DFT results

Calculations on orthorhombic PbS2O3 in Pbca with r2SCAN+rVV10 yield an exfoliation energy of 34.2 meV/Å², an exfoliation energy of 70 meV/atom and a layer ionisation energy of 6.62 eV. With HSE06+D3, we obtain for GeGaSbSe in P3m1 (remark: doubtful: the cells may differ in a second way, such as a distortion that only some of them made, so their differences needn't come from the stated change) an electron effective mass of 0.15 electron masses. With r2SCAN+rVV10 and r2SCAN, we obtain for ZnIn2Te2Se2 in P1 an electron Frohlich coupling of 0.332, an electron polaron binding of 7.6 meV, an electron polaron mass of 0.14 m_e, a hole Frohlich coupling of 0.640, a hole polaron binding of 15 meV and a mean longitudinal polar phonon of 23 meV. With r2SCAN meta-GGA, we obtain for orthorhombic K4BaSi3O9 in Ama2 an electronic permittivity of 2.57, an ionic permittivity of 5.69, a refractive index of 1.60, a birefringence of 0.005, a reflectance below the gap of 0.054 and an electronic polarisability of 22.2 Å³ per formula unit. With PET-MAD-S 1.6 (machine-learned potential), we obtain for GeSi8C in R3m a bulk modulus of 97 GPa. Calculations on trigonal MgZnSnF6 in P312 with r2SCAN shifted to the HSE06 gap yield a refractive index at 589 nm (across c) of 1.65 and a refractive index at 589 nm (along c) of 1.66. With r2SCAN meta-GGA, we obtain for RaPbF6 in Cmme a volume of 16.2 Å³ per atom. Calculations on tetragonal La2PdPt4Sn3 in P-4m2 with r2SCAN meta-GGA yield an electrons per atom (filled shells, La 5d) of 2.0, a band centre from the Fermi level (filled shells, La 5d) of -2.63 eV, an electrons per atom (filled shells, La 4f) of 0.2, a band centre from the Fermi level (filled shells, La 4f) of -1.90 eV, an electrons per atom (filled shells, Pd 4d) of 9.3 and a band centre from the Fermi level (filled shells, Pd 4d) of -2.60 eV. Calculations on triclinic C9H21CuIN3 in P-1 with r2SCAN+rVV10 yield a quadrupole coupling size (I) of 615 MHz and a highest NQR line (I) of 184 MHz. With r2SCAN+rVV10, we obtain for BaMoO3(110) on a BP(110) substrate a shortest distance across of 1.44 Å and an interface dipole of -1.80 eV. With HSE06 hybrid DFT, we obtain for BaCa(CO3)2 in C2/c a calculated band gap of 6.75 eV. Calculations on tetragonal AcAgOSe in P4/nmm (biaxial ε_∥ = +0.5%, (110) plane) with r2SCAN meta-GGA yield a strain normal to the (110) plane of -0.368 %. Calculations on triclinic ordered NaMg0.75Zn0.25H3 in P-1 with r2SCAN meta-GGA yield a calculated band gap of 2.58 eV. With DFT (PBEsol), we obtain for orthorhombic Sr2(VO)3(SeO3)5 in Pnma a calculated least direct gap of 1.07 eV. Calculations on monoclinic CaAuZn11 in C2/m with r2SCAN meta-GGA yield a unscreened plasma energy of free electrons of 6.10 eV, a least unscreened plasma energy over polarisations of 5.42 eV, a lowest plasmon of 11.61 eV, a plasmonic quality −ε1/ε2 at 633 nm of 0.65, a sunlight absorbed by an opaque piece of 24 % and a daylight through a 10 nm film of 17 %. Calculations on trigonal MnFeSi in P3m1 with r2SCAN meta-GGA yield a states at the Fermi level per eV per atom of its element (Mn 3d) of 0.44, a states at the Fermi level per eV per atom of its element (Fe 3d) of 0.45 and a states at the Fermi level per eV per atom of its element (Si 3p) of 0.037. With MACE-MPA-0 (machine-learned potential), we obtain for trigonal Ba3MgTa2S9 in P-3m1 a lowest optical phonon at the zone centre (negative if imaginary) of -50.88 cm⁻¹. With HSE06 hybrid DFT, we obtain for ZrScRh10 in C2/m (-1.5% uniaxial strain along [100]) a density of states within about 0.4 eV of the Fermi level of 0.753 states/eV per atom, an energy relative to the unstrained cell of 2.325 meV/atom and a uniaxial stress, positive in tension of -3.317 GPa. With r2SCAN meta-GGA, we obtain for tetragonal YIn(AsO4)2 in I-4m2 a vibrational free energy (50 K) of 72 meV/atom, a vibrational free energy (100 K) of 71 meV/atom, a vibrational free energy (200 K) of 62 meV/atom, a vibrational free energy (298 K) of 45 meV/atom, a vibrational free energy (600 K) of -40 meV/atom and a vibrational free energy (1000 K) of -208 meV/atom. With r2SCAN+SOC, we obtain for orthorhombic AuGa in Pnma a density of states within about 0.2 eV of the Fermi level of 0.218 states/eV per atom. With r2SCAN meta-GGA, we obtain for tetragonal ordered Hf0.75Ti0.25NiGe(110) in I-42m (non-spin-polarized) (remark: may be polar) a surface energy of 2.37 J/m². Calculations on ε-iron monosilicide (pressurized to 8 GPa) with PBE0 yield a calculated smallest direct gap of 1.959 eV. As measured, FeSi (cubic FeSi (B20), P213) at ambient pressure has a smallest direct gap of 0.07 eV (single crystal, 7 K, spectroscopic ellipsometry). Calculations on electrons in CuAl3Se5 in P1 with HSE06 + spin-orbit coupling yield a Seebeck coefficient at 300 K (doping 1e+18 per cm³) of -290 μV/K, a Seebeck coefficient at 300 K (doping 1e+19 per cm³) of -125 μV/K, a Seebeck coefficient at 300 K (doping 1e+20 per cm³) of -89 μV/K and a Seebeck coefficient at 300 K (doping 1e+21 per cm³) of -28 μV/K. Calculations on tetragonal SrLaMg in I4mm with r2SCAN meta-GGA yield a nearest neighbours (La–Mg) of 3.42 Å and a nearest neighbours (Sr–Mg) of 3.61 Å.